First-principles data

1. Hf3TaRu4 (P4/mmm): r²SCAN E_form -0.7 eV atom⁻¹
2. Sr-Pt-Ga compound Sr2Pt2Ga (Immm): r²SCAN average QTAIM charge of Sr 1.34 e, average QTAIM charge of Pt -1.36 e, average QTAIM charge of Ga 0.05 e
3. cerium zirconium oxide Ce2ZrO6 (P-3m1): MACE-MPA-0 (machine-learned potential) E_form -3.6 eV atom⁻¹
4. L12 Co3Ta, (111) biaxial strain, ε = +0.8%: r²SCAN cell length a 3.614 Å, mass density 12.58 g cm⁻³, average nearest-neighbor distance ⟨dNN⟩ 2.545 Å, minimum distance from Ta to its nearest neighbors 2.545 Å, longest Ta bond length in the first coordination shell 2.566 Å, ε⊥ (normal to the (111) plane) -0.426 %; vs expt.: unstrained Co3Ta (α, Cu3Au type, Pm-3m): density = 12.25 g/cm³ (X-ray density, metastable phase, X-ray diffraction); unstrained Co3Ta (Pm-3m): a = 3.67 Å (diffraction)
5. Ag2SiAs2 (I-42d): r²SCAN energy offset between the first and second valence bands 0.94 eV
6. yttrium platinum germanide YPt3Ge (P4mm): r²SCAN bulk modulus B 132 GPa
7. monoclinic HfO2 (P21/c), F on O's site next to Lu on Hf's site: HSE06 (remark: at or just beyond a band edge in HSE06) E(1−/2−) - E_VBM 5.79 eV, E_CBM - E(1−/2−) -0.10 eV
8. Cu2AsF6 (C2/c): r2SCAN+U+rVV10 Cu 3d partial density of states at the Fermi level per eV per Cu atom 0.87, As 4s partial density of states at the Fermi level per eV per As atom 0.004, As 4p partial density of states at the Fermi level per eV per As atom 0.021, F 2p partial density of states at the Fermi level per eV per F atom 0.048
9. CH10AlFN2O6P2 (Cmcm), S_F: HSE06 E(3+/2+) - E_VBM 0.68 eV, E_CBM - E(3+/2+) 6.66 eV, E(2+/1+) - E_VBM 1.15 eV, E_CBM - E(2+/1+) 6.19 eV, E(1+/0) - E_VBM 2.14 eV, E_CBM - E(1+/0) 5.20 eV
10. CuCaSF (P4/nmm): r²SCAN me* (DOS) 0.40 mₑ, effective density of states at the conduction band edge at 300 K 6.2e+18 cm^-3, energy separation to the next conduction band 0.77 eV, hole effective mass mh* 1.5 mₑ, valence-band density-of-states effective mass 5.0 mₑ, effective valence band density of states (300 K) 2.8e+20 cm^-3
11. Mg7Se6Te (R3m): r²SCAN orientationally averaged effective hole mass (harmonic average) 0.530 mₑ
12. Sr-Mg-Zn compound Sr3MgZn (Cmcm): r²SCAN (remark: metallic, and in good metals electrons carry most of the heat) B/G ratio 1.53, longitudinal wave velocity 3.38 km/s, transverse sound velocity 2.00 km/s, average acoustic velocity 2.21 km/s, Debye temp. 197 K, κL,min 0.37 W m-1 K-1
13. Fe-Co-Ni compound FeCoNi3 (Cmcm), (001) surface plane, 6.9 Å thick layer: MACE-MPA-0 (machine-learned potential) surface energy σ 2.5 J m⁻²
14. Y3Co3Al (Cmcm): r²SCAN principal EFG component Vzz at the Al site 2.59 ×10²¹ V/m², Al-site field-gradient asymmetry parameter 0.79, absolute value of eQV_zz/h at the aluminum nucleus 9.17 MHz, highest Al NQR frequency 2.51 MHz
15. Na6CdO4 (P42/nmc): r²SCAN lattice vibrational free energy at 50 K 46 meV atom⁻¹, lattice vibrational free energy at 100 K 44 meV atom⁻¹, lattice vibrational free energy at 200 K 32 meV atom⁻¹, lattice vibrational free energy at 298 K 10 meV atom⁻¹, lattice vibrational free energy at 600 K -96 meV atom⁻¹, lattice vibrational free energy at 1000 K -294 meV atom⁻¹
16. Y-Zr-Ga compound YZr2Ga (Cmcm): HSE12s theoretical electronic band gap 0.0 eV